Simulation summary

| Crystal | Symmetry | Case | Functional | Remark | Result | observed |
|---|---|---|---|---|---|---|
| Sc3RhGa2AlSn2 | Amm2 | - | DFT-r2SCAN | - | volume 19.4 Å³ per atom | - |
| Y6As3TeS2 | C2/m | - | DFT-r2SCAN | - | electrons per atom (filled shells, Y 4d) 2.1; electrons per atom (filled shells, As 4s) 1.5; band centre from the Fermi level (filled shells, As 4s) -11.46 eV; electrons per atom (filled shells, As 4p) 3.9; band centre from the Fermi level (filled shells, As 4p) -3.34 eV; electrons per atom (filled shells, Te 5s) 1.6 | - |
| φ-AgIn2 | I4/mcm | -4.5% biaxial strain in the (110) plane | DFT (LDA) | - | volume 20.2 Å³ per atom | unstrained AgIn2 (I4/mcm): volume 22.17 Å³/atom (diffraction) |
| amorphous Zn53Si20Sn19Ga8 oxide | - | - | r2SCAN+rVV10 | a learned potential made the glass | density 5.025 g/cm³; Young's modulus 94.555 GPa; mean coordination of the cations 4.530; mean bond length 1.934 Å; formation energy -1.988 eV/atom | - |